Calculations on Pb7Li3 (P6_3mc) with r²SCAN yield an average volume per atom of 26.8 Å³ per atom.
Calculations on FeNaK2O2 (Ama2) with r²SCAN yield a magnetic moment per atom of 0.00 μB/atom.
Calculations on TiGe3 (Pm-3n) with PET-OMat-S (machine-learned potential) yield a G_Hill of 14.08 GPa, a Hill Young's modulus EH of 40.12 GPa, a single-crystal elastic constant C11 of 156.4 GPa, a single-crystal elastic constant C12 of 55.86 GPa, a single-crystal elastic constant C44 of 3.68 GPa and a Poisson's ratio (Hill) of 0.425.
With r2SCAN+rVV10, we obtain for ScPb3F9 (R-3) a ρ of 7.01 g/cm^3, an E_hull (compound itself excluded from the hull) of 37 meV atom⁻¹ and a cohesive energy per atom of 4.75 eV atom⁻¹.
Calculations on AgYSe2 (P-42_1m) with r²SCAN yield an electron effective mass m* of 0.43 m_0.
When NbGa3 (I4/mmm) is measured, the volume is 15.65 Å³/atom (293 K, diffraction). Calculations on NbGa3 (I4/mmm) with r²SCAN yield an average volume per atom of 15.7 Å³ per atom.
Calculations on NbTi3N4 (P4/mmm) with r²SCAN yield an electronic DOS in a window of about ±0.2 eV centered on the Fermi energy of 0.410 states/eV per atom, a G_Hill of 183.6 GPa, a Hill Young's modulus EH of 458.3 GPa, a single-crystal elastic constant C11 of 528.7 GPa, a single-crystal elastic constant C12 of 249.1 GPa and a single-crystal elastic constant C13 of 129.3 GPa.
With r²SCAN, we obtain for WCs2O4 (Pnma) a stabilization energy due to electron self-trapping of 1.05 eV, an energy of the self-trapped electron level below the conduction band edge of 2.68 eV and a depth of the self-trapped electron level on W of 2.68 eV.